Computed values

With r2SCAN meta-GGA, we obtain for tetragonal ThScGe (space group I4/mmm, no. 139) (remark: the magnetic order is undecided) a net magnetization of 0.21 μB/atom.

With self-consistent phonons (a learned potential corrected by r2SCAN, on DFT's structure as the potential relaxed it when warm), we obtain for Bi1 F4 Na1 (space group P4/mmm) a static-limit frequency of the lowest-lying mode that doubles the unit cell, from SCPH at 300 K with a machine-learned potential corrected to the r2SCAN level of -51 1/cm, a lowest static optical phonon frequency at Γ (SCPH, r²SCAN-corrected potential, 300 K) of 77 1/cm, a SCPH static frequency of the lowest Γ-point optical mode (if polar) at 300 K with an r2SCAN-corrected MLIP of 77 1/cm, a lowest static phonon frequency in the supercell at 300 K (SCPH, r2SCAN-corrected potential) of -51 1/cm, a V(300 K) from SCPH with an ML potential corrected to r²SCAN of 14.55 Å3/atom and a degree of anharmonicity σ at 300 K from SCPH, as relaxed with a machine-learning potential corrected to r²SCAN of 0.39.

Calculations on SrCu2Sb2 (space group P4/nmm) with r2SCAN, from the optical spectrum yield a conduction-electron plasma energy of 4.71 eV.

Calculations on cubic Sc$_2$Ti$_2$As$_3$ (space group I2$_1$3, no. 199) with r2SCAN meta-GGA yield a net magnetization of 0.04 μB/atom.

With r2SCAN+rVV10, we obtain for tetragonal BaSbF (space group I4/mmm, no. 139) a mean atomic volume of 28.3 Å3/atom.

Calculations on 2H-CuScO$_2$ (space group P6$_3$/mmc, no. 194) with GGA-PBEsol yield a volumetric mass density of 4.626 g/cm3, a mean NN distance of 1.890 Å, a unit-cell parameter a of 3.208 Å, a lattice parameter c of 11.32 Å and a Sc-site bond length averaged over the 6 nearest neighbours of 2.111 Å. Experimentally, it has a = 3.216, c = 11.408 Å (50 K, diffraction).

Calculations on orthorhombic Ra$_2$PbF$_6$ (space group Immm, no. 71) with r2SCAN meta-GGA yield a net magnetization of 0.00 μB/atom.

Calculations on rutile-type RhO$_2$ (-1.5% biaxial strain in the (110) plane) with GGA-PBE yield a density of electronic states g(E) within roughly 0.2 eV on either side of the Fermi level of 0.631 states/eV per atom, an elastic strain energy of 9.163 meV/atom and an average in-plane stress (tensile positive) of -9.497 GPa.

With r2SCAN+D4, we obtain for orthorhombic CN$_2$S$_2$Cl (space group Cmmm, no. 65) a net magnetization of 0.00 μB/atom.

Calculations on cubic MnBe$_2$ (space group Fd$\bar{3}$m, no. 227) with r2SCAN meta-GGA yield a computed band-gap energy of 0.00 eV.

With GGA-PBEsol, we obtain for tetragonal Be$_2$TeS (space group P$\bar{4}$m2, no. 115) an orientation-averaged phonon thermal conductivity at 300 K of 50.52 W/mK, a lattice thermal conductivity κ$_⊥$ (normal to c) at 300 K of 57.40 W/mK, a c-axis lattice thermal conductivity at 300 K of 36.75 W/mK and an orientation-averaged phonon thermal conductivity at 300 K for isotopically pure material of 61.87 W/mK.

Calculations on tetragonal Rb$_2$ICl (space group P4/mmm, no. 123) with GGA-PBEsol yield a volumetric mass density of 3.236 g/cm3, a mean NN distance of 3.496 Å, a mean interatomic distance between chlorine and its 6 nearest neighbouring atoms of 3.497 Å and a mean interatomic distance between iodine and its 6 nearest neighbouring atoms of 3.497 Å.